Simulation summary

Calculations on Mg$_{3}$O$_{4}$Rb$_{2}$ (space group C2/c) with r2SCAN yield a mean atomic volume of 15.6 Å³/atom. Calculations on Fr$_{2}$I$_{6}$Sn (space group Fm-3m) with r2SCAN+rVV10 yield an energy offset between the first and second valence bands of 0.00 eV. Calculations on the GaAsSb (Sb fraction 0.6875)–InAlAs (In fraction 0.875) heterointerface, strained to InP (001) with HSE06 + spin-orbit coupling yield a conduction band offset (second layer relative to the first layer) of -0.580 eV, a valence band offset (first layer relative to the second layer) of 0.528 eV, a theoretical band gap of the first layer of 0.652 eV and a theoretical band gap of the second layer of 0.600 eV. With r2SCAN, we obtain for wolframite-type ferrous molybdate(110) (d$_{slab}$ = 3.6 Å) a highest spin magnetic moment among all atomic sites of 3.668 Bohr magnetons. Calculations on ClF$_{2}$Li$_{3}$ (space group P-3m1) with PBEsol yield a static dielectric constant κ of 17.5. Experimentally, CsMgPO4 (Pnma) has a volume of 17.02 Å³/atom (293 K, diffraction). With r2SCAN, we obtain for caesium magnesium phosphate (CsMgPO$_{4}$) (space group Pnma) a mean atomic volume of 17.1 Å³/atom. Calculations on BiLi$_{2}$Te$_{4}$Y (space group P2/m) with HSE06 yield a theoretical band gap of 1.77 eV. With r2SCAN+rVV10, we obtain for ClSe$_{4}$Tc$_{3}$ (space group P-1) a principal EFG component V$_{zz}$ at the Cl site of 17.9 ×10²¹ V/m², an asymmetry parameter of the electric field gradient at Cl of 0.03, an absolute value of the nuclear quadrupole coupling constant of chlorine of 35.5 MHz and a position of the highest-frequency peak in the chlorine NQR spectrum of 17.7 MHz.